DFT results

Crystal & Symmetry & Case & Method & Remark & Result & experimental value \\
\hline
zinc-blende GaAs & F-43m, #216 & carbon–vacancy defect pair (CAs–VAs) & DFT-r2SCAN & - & transition level (2+/0) above E_v 0.05 eV; transition level (0/2-) above E_v 0.89 eV & - \\
Dy4B4O11F2 & C2/c & - & r2SCAN shifted to the HSE06 gap & 4f levels left out & direct optical absorption onset E_onset at 1 μm⁻¹ 7.45 eV; theoretical offset of the absorption onset above the band gap 0.16 eV; direct optical absorption onset E_onset at 10 μm⁻¹ 7.93 eV; direct-transition absorption coefficient α(589 nm) 0.00 per μm; photovoltaic efficiency limit of a 0.5 μm film from direct optical transitions 0.0 % & - \\
Cmcm ZrSi2 (010) on a Cmcm Gd3NbO7 (010) substrate & - & - & r2SCAN+rVV10 & - & closest atomic contact across the interface 1.62 Å; interface dipole 0.92 eV & - \\
Al5CuNi2Ti2 & P4/mbm, #127 & - & DFT-r2SCAN & - & average Bader volume of Ti 11.3 Å³; average Bader volume of Ni 23.2 Å³; average Bader volume of Cu 17.4 Å³; average Bader volume of Al 11.1 Å³ & - \\
RhPS & Pca21, #29 & - & DFT-r2SCAN & signs depend on the cell's orientation & EO coefficient r33 -0.82 pm/V; EO coefficient r23 0.35 pm/V; EO coefficient r13 0.32 pm/V; EO coefficient r51 0.27 pm/V; EO coefficient r42 0.13 pm/V & - \\
InSrBa2C & P4/mmm, #123 & - & MACE-MPA-0 (machine-learned potential) & - & minimum optical phonon frequency ω_min at the Γ point (imaginary modes negative) 23.64 1/cm & - \\
Pd2ZrSi2 & Cmc21, #36 & (010) surface plane, 5.6 Å thick film & DFT-PBEsol & - & mean density of states in a window of roughly ±0.2 eV centred on E_F 0.557 states/eV per atom & - \\
PdZnF6 & R-3, #148 & - & DFT-HSE06 & - & ε_∞ 3.05; RI 1.75; birefringence Δn 0.041; sub-bandgap reflectance 0.074; electronic part of the polarisability (α_el) 9.38 Å³ per formula unit & - \\
Pd5Fe & Cmmm, #65 & - & DFT-PBEsol & - & electron-phonon resistivity at 300 K 5.2 micro-ohm cm & - \\
WTiFeO6 & P42nm, #102 & - & r2SCAN+U & - & Fe-projected spin moment magnitude from a calculation with spin-orbit coupling 3.47 μB & - \\
tetragonal MoSrO4 & - & hydrogen interstitial (H_i) & r2SCAN with HSE06 band edges & - & number of singly occupied orbitals in the +1 charge state 0.00; number of singly occupied orbitals in the 0 charge state 1; number of singly occupied orbitals in the -1 charge state 0.00 & - \\
Ni3Nb & Pmmn, #59 & (102) surface plane, spin-restricted & DFT-r2SCAN & - & surface energy 2.57 J/m² & - \\
ScAuS2 & R-3m, #166 & - & DFT-r2SCAN & - & average QTAIM charge of Au 0.19 e; average QTAIM charge of Sc 1.88 e; average QTAIM charge of S -1.04 e & - \\
Cu3Ru2Mo3 & P-4m2, #115 & - & DFT-PBEsol & - & minimum optical phonon frequency ω_min at the Γ point (imaginary modes negative) 110.7 1/cm; ab-plane electron-phonon resistivity at room temperature 75.93 micro-ohm cm; phonon-limited electrical resistivity ρ_c at room temperature 75.72 micro-ohm cm; electron-phonon coupling constant λ 0.984; electron MFP at room temperature 1.948 nm & - \\
Sn2TiO6 & P42/mnm, #136 & at T = 300 K & DFT-r2SCAN & - & third- to second-order force ratio F_3/F_2 in percent at classical thermal displacements 14; percentage contribution of four-phonon processes to the scattering of heat-carrying phonons 4; wave-like tunneling share of κ_L in percent 3 & - \\
Sc2W3O12 & Pbcn & electrons & DFT-HSE06 & - & largest ratio of power factor to scattering time at room temperature 9.3 ×10¹⁰ W/(m K² s); largest ratio of power factor to scattering time at 600 K 15 ×10¹⁰ W/(m K² s); largest ratio of power factor to scattering time at 900 K 17 ×10¹⁰ W/(m K² s) & - \\
Ca2Ba3Si2N6 & C2/c, #15 & - & DFT-r2SCAN & - & one-dimensional rms displacement of Ba atoms at 298 K 0.092 Å; one-dimensional rms displacement of Ca atoms at 298 K 0.090 Å; one-dimensional rms displacement of Si atoms at 298 K 0.071 Å; one-dimensional rms displacement of N atoms at 298 K 0.092 Å & - \\
PtPr2BaO5 & P4/mbm, #127 & - & DFT-HSE06 & 4f levels left out & theoretical minimum direct energy gap 3.91 eV; theoretical band gap in the presence of spin-orbit coupling 3.57 eV; theoretical spin-orbit-corrected direct band-gap energy 3.72 eV & - \\
Tl2MoNaF6 & Fm-3m, #225 & -1% (111) biaxial strain & PBEsol+DMFT & - & theoretical electronic band gap 3.17 eV & - \\
Pt2KSe3 & R-3m, #166 & - & r2SCAN and r2SCAN+rVV10 & - & ε(0) 11.1 & - \\
face-centered cubic V & - & - & DFT-r2SCAN & - & volume per atom 13.8 Å³ per atom & V (Im-3m): volume 13.88 Å³/atom (diffraction) \\
ordered ScNi2Si0.5Ge0.5C & Amm2, #38 & - & DFT (LDA) & doubtful: the average over energy may be far from the value at the Fermi level itself, and can even change the other way & mean density of states in a window of roughly ±0.2 eV centred on E_F 0.733 states/eV per atom & - \\
Ni9VHf2 & P4/mmm, #123 & - & DFT-r2SCAN & - & volume per atom 12.1 Å³ per atom & - \\
Cu4Hf3Si4 & Immm, #71 & - & DFT-r2SCAN & - & ħω_p (intraband, unscreened) 3.92 eV; lowest principal unscreened plasma frequency 3.75 eV; lowest plasmon energy 18.24 eV; solar absorptance α_s (opaque) 48 %; daylight transmittance of a 10 nm film 25 %; hyperbolic spectral bandwidth Δ(ħω) 0.00 eV & - \\
URb2F6 & Immm, #71 & - & DFT-HSE06 & - & maximum absolute local magnetic moment on U (atomic-sphere integration) 1.68 μB & - \\
Gd2S3-type Sc2O3 & Pnma & neutral Sc vacancy, site 4c at 0.18 0.25 0.2, Sc-rich & DFT-r2SCAN & - & ΔE_f 11.94 eV & - \\
CuIr4La2P3 & P-4m2, #115 & - & DFT-r2SCAN & - & average Bader volume of La 18.8 Å³; average Bader volume of Ir 19.2 Å³; average Bader volume of Cu 11.5 Å³; average Bader volume of P 14.6 Å³ & - \\
K3Rb3Te4S2 & P-62m, #189 & - & r2SCAN+rVV10 & - & average Bader volume of Rb 30.0 Å³; average Bader volume of K 24.8 Å³; average Bader volume of Te 54.9 Å³; average Bader volume of S 39.7 Å³ & - \\
CuAu-type In0.5Ga0.5As & - & zinc on the gallium site (ZnGa), ordered alloy structure & DFT-HSE06 & - & total magnetic moment in charge state -1 0 μB & - \\
Ti3NbC2 & R-3m & - & DFT-r2SCAN & - & colour parameter L* 76; a* (CIELAB colour) 0.00; color parameter b* 6; chroma (C*_ab) 6 & - \\
Ru3Rh & Pmm2 & - & DFT-r2SCAN & - & ħω_p (intraband, unscreened) 7.62 eV; lowest principal unscreened plasma frequency 7.48 eV; lowest plasmon energy 10.33 eV; plasmonic FOM (−Re ε/Im ε) at 633 nm 0.06; solar absorptance α_s (opaque) 26 %; daylight transmittance of a 10 nm film 6 % & - \\
ZnFe2Hf3 & P4/mmm, #123 & - & r2SCAN+SOC & - & orbital moment μ_L of Fe for spins parallel to the c axis 0.029 μB; orbital moment μ_L of Zn for spins parallel to the c axis 0.000 μB; orbital contribution to the Zn magnetic moment with spins oriented along the a axis -0.003 μB & - \\